DFT results

Tl₂CdSnSe₄ [No. 121] by optB86b-vdW -> unit-cell edge length a 8.050 Å, lattice constant c 6.912 Å [measured: a = 8.049, c = 6.857 Å (polycrystal, powder X-ray diffraction)]
C15 NbCr2 [Fd-3m] by B3LYP -> unit-cell edge length a 6.936 Å [measured: a = 6.986 Å (MgCu2 type)]